Calculated properties

Q: What does HSE03 give for tetragonal Eu₄SeSTe₂ (#123) ((1,1) superlattice)?
A: The maximum local spin moment is 6.715 μ_B.

Q: What does DFT-PBEsol give for tetragonal MgAlSi (#129)?
A: The DOS near E_F (about ±0.2 eV) is 0.376 states/eV per atom, the polarization-averaged intraband plasma energy is 6.978 eV, the basal-plane Drude plasma energy ħω_p is 7.711 eV, the Drude plasma energy ħω_p along the c axis is 5.208 eV, the directionally averaged resistivity–mean free path product is 10.26 10⁻¹⁶ Ω m² and the ρλ figure of merit for basal-plane transport is 8.593 10⁻¹⁶ Ω m².

Task: estimate the r2SCAN, from the optical spectrum result for orthorhombic AgAlGe (#40).
Answer: plasma frequency of the conduction electrons 6.63 eV

Task: estimate the PET-OMAD-S (machine-learned potential) result for antiperovskite Ti₃InN (remark: without LO-TO splitting).
Answer: top zone-centre optical mode 609 1/cm

Q: What does DFT-PBEsol give for tetragonal CsFeAl₂ (#129)?
A: The crystallographic density D_x is 3.58 g/cm3 and the total DOS at the Fermi energy is 1.07 per eV per atom.

Q: What does DFT (LDA) give for rock-salt ZrC (#225) (biaxially strained by -1.5% in the (001) plane)?
A: The DOS near E_F (about ±0.2 eV) is 0.146 states/eV per atom, the energy difference ΔE with respect to the unstrained lattice is 11.49 meV per atom and the avg. in-plane stress (+ = tension) is -9.659 GPa.

Q: What does DFT-PBEsol give for hexagonal MoZn₃ (#194)?
A: The basal-plane ρ_e-ph at 300 K is 27.92 μΩ cm, the c-axis electron-phonon resistivity at 300 K is 9.683 μΩ cm, the electron-phonon mass enhancement parameter λ is 0.083 and the mean free path l_e of conduction electrons at 300 K is 24.81 nm.

Task: estimate the DFT (r2SCAN) result for rhombohedral Ni₃Be₈B (#160).
Answer: formation energy per atom -0.28 eV/atom

Task: estimate the DFT-PBE result for CaCoN (P42/mmc).
Answer: site magnetic moment (max.) 1.00 μ_B, magnetization 0.00 T, unsigned degree of spin polarisation at E_F 0.0 % and FM stabilisation energy against the most favourable competing order -73 meV per magnetic atom

Q: What does DFT-PBE give for a (10-10) slab of trigonal TaMoN₂ (#164) (7.5 Å thin film)?
A: The DOS near E_F (about ±0.2 eV) is 0.467 states/eV per atom.

Q: What does the Hubbard-I limit (on PBEsol, with multiplets scaled to measurement) give for LiGdIrH6 (F-43m)?
A: The valence of the f ion in the Hubbard-I limit is 3 and the energy to transfer an electron from the valence band to the f shell (Hubbard-I) is 3.4 eV.

Q: What does DFT-PBEsol give for bcc V (biaxially strained by +0.5% in the (001) plane)?
A: The volume per atom is 13.0 Å³ per atom.
Measurements on unstrained V (Im-3m) find a volume of 13.85 Å³/atom (300 K, diffraction).

Task: estimate the WC result for hexagonal MoIr (#187).
Answer: DOS near E_F (about ±0.2 eV) 0.779 states/eV per atom and Fermi-surface average of v_F 5.750 10⁵ m/s

Q: What does DFT-PBE give for tetragonal ScTiPb (#139)?
A: The crystallographic density D_x is 7.33 g/cm3, the E_compound − E_competing phases is 32 meV per atom, the atomization energy per atom is 4.37 eV/atom and the total DOS at the Fermi energy is 1.05 per eV per atom.

Task: estimate the hybrid DFT (HSE06) result for orthorhombic Rb₂VOF₅ (#44).
Answer: theoretical electronic band gap 4.99 eV

Task: estimate the r2SCAN, Reuss's bound at 300 K result for Mg3Ni2AuH3 (Pmmm).
Answer: r2SCAN-calculated K_Reuss at 300 K 84 GPa

Q: What does r2SCAN+rVV10 give for tetragonal CsIn₂AsS₂ (#115)?
A: The net magnetic moment μ is 0.00 μ_B/atom.

Task: estimate the DFT-PBEsol result for AlB2-type TaB₂ (#191) (remark: without LO-TO splitting).
Answer: top zone-centre optical mode 819 1/cm

Task: estimate the DFT-PBE result for monoclinic CaMnF₅ (#15).
Answer: theoretical electronic band gap 1.43 eV

Q: What does PET-MAD-S 1.6 (machine-learned potential) give for trigonal ScYAlN₃ (#156)?
A: The volume per atom is 11.4 Å³ per atom.

Task: estimate the PBEsol with the coupling to phonons result for Pd4Ga3Si (R3).
Answer: γ 4.78 mJ/(mol K²)

Task: estimate the DFT-PBEsol result for InCu (P4/nmm).
Answer: ρλ figure of merit for basal-plane transport 6.896 10⁻¹⁶ Ω m² and ρλ figure of merit for c-axis transport 6.952 10⁻¹⁶ Ω m²

Task: estimate the DFT (r2SCAN) result for rhombohedral HfTa₂C₂ (#166).
Answer: ρ(300 K) for 8 nm × 8 nm wire from r2SCAN 36.2 μΩ cm

Task: estimate the r2SCAN+rVV10 result for tetragonal NaTl₃Se₄ (#97).
Answer: crystallographic density D_x 7.33 g/cm3, E_compound − E_competing phases 13 meV per atom and atomization energy per atom 2.89 eV/atom

Task: estimate the r2SCAN, from the optical spectrum result for PtAuAl4 (P4/mmm).
Answer: plasma frequency of the conduction electrons 7.74 eV

Q: What does DFT-PBEsol give for AlB2-type MoB₂?
A: The Debye temperature (elastic) is 774.8 K.
Experiment gives MoB2 (phase not stated) a Debye temperature of 534 K (calorimetric, low temperature, acoustic modes only convention, low-temperature heat capacity).

Q: What does TASK give for dreyerite (BiVO₄)?
A: The theoretical smallest vertical gap minus fundamental gap at the TASK level is 0.00 eV.

Q: What does r2SCAN+rVV10 give for tetragonal Cs₂MnFeAs₂ (#115) (remark: the magnetic order is undecided)?
A: The net magnetic moment μ is 0.00 μ_B/atom.

Q: What does DD-r2SCANH with spin-orbit coupling give for Ra2SrBr6 (Immm)?
A: The theoretical electronic band gap is 6.84 eV.

Q: What does DFT (r2SCAN) give for rhombohedral Ag₂Cd (#166) (constrained to the Ag₂In lattice)?
A: The DOS near E_F (about ±0.2 eV) is 0.283 states/eV per atom, the polarization-averaged intraband plasma energy is 8.327 eV, the basal-plane Drude plasma energy ħω_p is 8.091 eV, the Drude plasma energy ħω_p along the c axis is 8.779 eV, the directionally averaged resistivity–mean free path product is 10.09 10⁻¹⁶ Ω m² and the ρλ figure of merit for basal-plane transport is 10.38 10⁻¹⁶ Ω m².

Q: What does MACE-MPA-0 (machine-learned potential) give for cubic MoV₂ (#227)?
A: The wavenumber of the lowest-lying optical phonon at the Brillouin zone centre (negative if imaginary) is 136.6 1/cm.

Q: What does r2SCAN+rVV10 give for CsSrSb (P4/nmm)?
A: The formation energy per atom is -1.00 eV/atom.